Simulation summary

At the r2SCAN+rVV10 level, Cd₅Te₄Cl₂ [C2/c] shows an effective mass of electrons of 0.14 m₀.

According to r²SCAN, La₂Cd₃Sn₃O₁₂ [P1̄] has an ε∞ (r2SCAN) of 4.57.

According to vdW-DF2, In₆Ga₂PAs₇ [Pm] has a calculated energy separation between the highest filled and lowest empty states of 0.000 eV.

At the PET-OMAD-S (machine-learned potential) level, AlB2-type NbB2 [P6/mmm] shows a bulk modulus of 253 GPa.

According to GGA-PBEsol, GeSb2Se2Te2 [R-3m] has an average DOS within approximately ±0.2 eV of the Fermi level of 0.112 states/eV per atom, a Hill shear modulus of 33.16 GPa, a Young's modulus (Voigt–Reuss–Hill average) of 83.32 GPa, a C11 of 96.72 GPa, a C12 of 21.82 GPa and a C13 of 48.10 GPa.

According to r²SCAN, disilicon dinitride oxide [Cmc2₁] (P = 4 GPa) has a calculated lowest direct band-gap energy E_dir of 5.928 eV.

According to r2SCAN+rVV10, from the elastic constants, NiAs-type cobalt monoantimonide [P6₃/mmc] has a longitudinal sound velocity vl (polycrystalline average) of 5.29 km s⁻¹, a polycrystalline shear wave velocity vs of 2.94 km s⁻¹ and a θD from the elastic constants Cij of 381 K.

At the phonons at Γ and the response to a field (r2SCAN) level, KNbN2 [I-42d] (temperature: 300, bands: hse06, carriers: holes, doping: 19) shows a static dielectric constant used in AMSET of 14.6 and an effective polar phonon frequency in energy units of 59 meV.

According to GGA-PBE, B4Sb3P [P-43m] has an energy of mixing ΔE_mix (reference states: BP and BSb, both in space group F4̄3m) of 92.81 meV/atom.

At the GGA-PBE level, Tl₂SrSiS₄ [Ama2] shows a mean atomic volume of 26.9 Å³/atom.

At the DFT-LDA level, MoPt2-type VPt2 [Immm] shows an E_f of -0.57 eV per atom. Experimentally, it has a formation enthalpy of -111.6 kJ/mol (direct synthesis calorimetry at 1473 K).

At the r²SCAN level, LiCoAs [F4̄3m] shows a highest Γ-point phonon frequency without LO–TO splitting of 380 cm-1, a lowest optical phonon frequency of 233 cm-1 and an rms vibrational wavenumber of 257 cm-1.

At the GGA-PBE level, K₂MgTiSe₄ [Fddd] shows a calculated density of 2.95 g/cc and a cohesive energy of the solid of 3.59 eV per atom.

At the HSE03 level, a two-dimensional structure of copper(I) iodide shows a calculated lowest direct band-gap energy E_dir of 3.097 eV.

According to r2SCAN+rVV10, CaY₂ThTe₆ [C2/m] has a magnetic moment of 0.00 μ_B/atom.

At the r²SCAN level, RbPF6 [R-3] shows a mean atomic volume of 14.2 Å³/atom.

At the PBE0 level, HfNiGe [F-43m] shows a calculated bandgap of 1.46 eV.

At the HSE level, Y2MoO6 [C2/m] shows a calculated bandgap of 2.83 eV.

According to r2SCAN+D4, Te2IBr [C2/m] has an E_f of -0.17 eV per atom.

According to GGA-PBEsol, GaInN₂ [R3̄m] has a mean atomic volume of 10.9 Å³/atom.

According to r²SCAN, SrAlSnH [P6₃mc] has a calculated bandgap of 0.47 eV.

At the r2SCAN+U level, KNaCoO3 [Cmcm] shows a largest local moment of 2.13 Bohr magnetons, a μ_0M_s of 0.00 T and a magnetic energy difference ΔE = E_other − EFM (lowest-energy other order) of -42.2 meV per magnetic atom.

According to r2SCAN+rVV10, calcium metavanadate [C2/m] has a calculated density of 3.27 g/cc, a formation energy ΔEcp relative to the most competing phases of -7 meV/atom and a cohesive energy of the solid of 6.08 eV per atom.

According to r²SCAN, Na₆Fe₄O₉ [P1̄] has a largest local moment of 3.51 Bohr magnetons, a μ_0M_s of 0.00 T and a magnetic energy difference ΔE = E_other − EFM (lowest-energy other order) of -302 meV per magnetic atom.

According to r²SCAN, the PdIn₂ (010) surface [I4/mmm] (9.1 Å thin film) has an average nearest-neighbor distance ⟨dNN⟩ of 2.819 Å, a geometric slab thickness excluding atomic radii of 7.517 Å and a minimum distance between any two atoms of 2.728 Å.

At the r²SCAN level, NaSb [P4/mmm] shows an E_f of -0.41 eV per atom. In experiments on NaSb (P21/c), the formation enthalpy is -0.33 eV/atom (298 K, thermochemical tables).

According to r²SCAN, spinel cobalt rhodite has a largest local moment of 2.38 Bohr magnetons, a μ_0M_s of 0.00 T and a magnetic energy difference ΔE = E_other − EFM (lowest-energy other order) of -10 meV per magnetic atom. When it is measured, the ordered moment is 3.11 μB (cubic spinel, for Co, 4 K, neutron powder diffraction).

According to r²SCAN, CoPt [P6₃/mmc] has a calculated density of 15.71 g/cc, a cohesive energy of the solid of 5.24 eV per atom and a total DOS at the Fermi energy of 0.961 per eV per atom. In the lab, CoPt (P4/mmm) shows a density of 15.5 g/cm³.

At the GGA-PBE level, fcc aluminum shows an average DOS within approximately ±0.2 eV of the Fermi level of 0.383 states/eV per atom, a mean magnitude of the group velocity on the Fermi surface of 14.92 10⁵ m/s, a directionally averaged bare plasma frequency of 12.34 eV and a ρ × λ (directional average) of 5.174 10⁻¹⁶ Ω m². When it is measured, the plasma energy is 14.8 eV and the product of resistivity and mean free path is 7.6 10⁻¹⁶ Ω m² (single crystal, by Fuchs' model, residual resistivity against thickness).

At the GGA-PBE level, ScTaIr₂ [I4/mmm] shows a magnetic moment of 0.00 μ_B/atom.

At the r2SCAN+rVV10 level, Be₇BP₃ [R3m] shows an E_f of -0.18 eV per atom.

At the DFT-LDA level, tetragonal strontium titanate [I4/mcm] shows a mean atomic volume of 11.5 Å³/atom. As measured, SrTiO3 (I4/mcm) has a volume of 11.84 Å³/atom (diffraction).